Q: What does DFT (r2SCAN) give for CuTiSiP (No. 129)?
A: The ΔEf is -0.61 eV per atom.

Q: What does DFT (r2SCAN) give for the strontium bismuth arsenide SrBiAs (No. 11)?
A: The ΔEf is -0.81 eV per atom.

Task: estimate the r2SCAN+rVV10 result for the rubidium platinum telluride Rb2Pt3Te4 (No. 69).
Answer: ΔEf -0.67 eV per atom

Q: What does DFT (r2SCAN) give for BaKTeBr (No. 160)?
A: The ΔEf is -1.97 eV per atom.

Task: estimate the PET-MAD-S 1.6 (machine-learned potential) result for the thallium gallium selenide TlGaSe2 (No. 140).
Answer: ΔEf -0.69 eV per atom

Q: What does DFT (r2SCAN) give for the scandium nickel silicide ScNiSi (No. 62)?
A: The ΔEf is -0.91 eV per atom.

Task: estimate the r2SCAN+U+rVV10 result for CoCrI4 (P21212).
Answer: ΔEf -0.37 eV per atom

Q: What does DFT (r2SCAN) give for the cesium lead fluoride Cs2PbF6 (No. 225)?
A: The ΔEf is -2.63 eV per atom.

Q: What does r2SCANh give for the lanthanum lutetium selenide LaLuSe3 (No. 63)?
A: The ΔEf is -2.30 eV per atom.

Task: estimate the DFT (r2SCAN) result for TaWRuC (P-6m2).
Answer: ΔEf -0.22 eV per atom

Task: estimate the DFT (r2SCAN) result for HfPtGa (P-62c).
Answer: ΔEf -1.04 eV per atom

Q: What does DFT (r2SCAN) give for NbTa2CN2 (No. 38)?
A: The ΔEf is -1.05 eV per atom.

In the lab, TeO2 (P41212) shows a formation enthalpy of -321.7 kJ/mol (298 K).
Task: estimate the DFT (PBE) result for alpha-TeO2 (No. 92).
Answer: ΔEf -0.98 eV per atom

Task: estimate the DFT (PBE) result for Sc2CF2 MXene.
Answer: ΔEf -2.45 eV per atom

Q: What does DFT (PBEsol) give for Cs4UO5 (I4/m)?
A: The ΔEf is -2.27 eV per atom.

Task: estimate the DFT (LDA) result for TaWGe2Si2 (No. 99).
Answer: ΔEf -0.29 eV per atom

Experimentally, RuSc (Pm-3m) has a formation enthalpy of -89 kJ/mol (by direct synthesis calorimetry).
Task: estimate the DFT (r2SCAN) result for B2 RuSc.
Answer: ΔEf -0.58 eV per atom

Q: What does DFT (r2SCAN) give for the hafnium tantalum gallium boride Hf3Ta3Ga2B (No. 189) (non-spin-polarized)?
A: The ΔEf is -0.48 eV per atom.

Task: estimate the r2SCAN+rVV10 result for Mg2Pt3ZnSn3 intermetallic (No. 119).
Answer: ΔEf -0.64 eV per atom

Q: What does r2SCAN+rVV10 give for the lithium bismuth sulfide Li5BiS4 (No. 39)?
A: The ΔEf is -1.22 eV per atom.

In experiments on Ag2O (Pn-3m), the formation enthalpy is -30.6 kJ/mol (298 K).
Task: estimate the DFT (LDA) result for cubic Ag2O (remark: doubtful: it includes the strain energy of another functional's geometry).
Answer: ΔEf -0.05 eV per atom

Task: estimate the r2SCAN+rVV10 result for the lanthanum tin antimonide La7Sn2Sb5 (No. 139).
Answer: ΔEf -1.27 eV per atom

Task: estimate the SCAN result for the platinum gold germanide PtAuGe8 (No. 21) (remark: doubtful: it includes the strain energy of another functional's geometry).
Answer: ΔEf -0.02 eV per atom

Q: What does DFT (r2SCAN) give for the molybdenum indium carbide Mo2In7C (No. 164)?
A: The ΔEf is 0.03 eV per atom.